Computed values

## Na₃Gd₃Hg₂O₈ (C2/m)
r²SCAN results
largest local moment: 6.85 Bohr magnetons
magnetisation μ0M: 0.00 T
energetic preference for ferromagnetism over the lowest-lying alternative ordering: -4 meV per magnetic atom

## Tb₃Ta₂B₁₀ (C2/m), nonmagnetic calculation
GGA-PBE results
formation enthalpy: -0.64 eV per atom

## LiRh₂Sn (Fm3̄m)
PBEsol with the coupling to phonons results
Sommerfeld constant γ: 3.19 mJ/(mol K²)

## ThRuSi (P4/nmm), (001) facet
RPBE results
E_ads(H) from RPBE: -0.23 eV

## orthorhombic barium carbonate (Pnma)
r²SCAN results
static k value: 7.4
experiment: static permittivity 8.53 (powder, 291 K, dielectric measurement at 200 kHz)

## Hf₂S₂TeSe (P3m1)
PBE+D3(BJ) results
N(E) within ~0.4 eV of EF: 0.166 states/eV per atom

## hcp yttrium (P6₃/mmc)
GGA-PBEsol results
V/N: 31.2 Å³/atom
experiment: volume 33.79 Å³/atom (diffraction)

## InGaN₂ (P3m1)
GGA-PBE results
electron effective mass m*: 0.06 m_e

## Gd4Ni3Os3Ga2 (C2/m)
r²SCAN results
D_calc: 12.26 g/cm3
energy relative to the most stable decomposition products: 70 meV/atom
energy of cohesion: 5.39 eV per atom
Fermi-level density of states: 0.59 per eV per atom

## NaAg₃O₂ (Ibam)
r2SCAN+rVV10 results
K0: 75 GPa

## Zr₄Tc₄Si₇ (I4/mmm)
r²SCAN results
magnetization M: 0.00 Bohr magnetons per atom

## thallium tetrathiophosphate (P1̄)
HSE results
theoretical minimum direct band gap: 2.87 eV
experiment: Tl3PS4 (Pnma): band gap 2.0 eV (from S K emission and absorption edges, error 0.2 eV, X-ray emission and absorption)

## MgCdAs (F4̄3m)
GGA-PBEsol results
magnetization M: 0.00 Bohr magnetons per atom

## ruthenium metal, under 3 GPa
EAM (force field) results
remark: without LO-TO splitting
ω_max(Γ): 314 cm-1

## K₃Pd₄Ag₁₁ (P6/mmm)
r²SCAN results
D_calc: 7.64 g/cm3
energy of cohesion: 2.83 eV per atom
Fermi-level density of states: 0.234 per eV per atom

## NaSbN₂ (R3̄m)
LDA results
V/N: 12.5 Å³/atom